Simulation summary

monoclinic Co$_{3}$Pt (space group C2/m) was studied in r2SCAN + spin-orbit coupling, where its magnetic anisotropy constant equals 5.45 MJ/m³, its magnetic anisotropy energy equals 0.55 meV per magnetic atom, its magnetic anisotropy field equals 9.4 T, its magnetic hardness parameter equals 1.79, its bound on the energy product equals 427 kJ/m³ and its spin magnetisation equals 1.46 T. Experiment gives Co3Pt (hcp, P63/mmc) a magnetic anisotropy constant of 2 MJ/m³ (uniaxial Ku, rounded to one digit). Experiment gives Co3Pt (phase not stated) a saturation magnetisation of 1.382 T (chemically ordered).

Within r2SCAN, orthorhombic Sr$_{2}$Sb$_{2}$O$_{5}$ (space group Pnma) is found to have a volume of 18.3 Å³ per atom.

Within r2SCAN, rhombohedral BiCr$_{4}$Se$_{8}$ (space group R-3m) is found to have a plasma frequency of 1.38 eV, a rms Fermi velocity of 2.10 ×10⁵ m/s, a resistivity times mean free path of 61.7 ×10⁻¹⁶ Ω m², a lowest plasma frequency of 0.99 eV, a highest plasma frequency of 1.53 eV and a resistivity times mean free path along best axis of 48.7 ×10⁻¹⁶ Ω m².

tetragonal Zr$_{2}$NbSi$_{2}$ (space group P4/mbm) was studied in r2SCAN (remark: metallic, and in good metals electrons carry most of the heat), where its electronic thermal conductivity by Wiedemann Franz at 300 K equals 51 W/(m K), its bulk over shear modulus equals 1.43, its longitudinal sound speed equals 7.03 km/s, its transverse sound speed equals 4.23 km/s, its mean sound speed equals 4.67 km/s, its Debye temperature equals 533 K and its minimum lattice thermal conductivity equals 1.3 W/(m K).

rhombohedral GaBPAs (space group R3m) was studied in LDA, where its energy of formation equals -0.10 eV per atom.

PbGe3Te4 (space group R3m) was studied in HSE06, where its calculated band gap equals 0.88 eV.

The (010) surface of CaTiO3 (space group Cmcm) (ending in Ca2O2 over O, from the bulk band edges) was studied in r2SCAN, where its surface ionization energy equals 4.27 eV.

Within r2SCAN+U+rVV10, α-oxovanadium(IV) sulfate is found to have a volume of 11.0 Å³ per atom. Measurements on it find a volume of 11.48 Å³/atom (diffraction).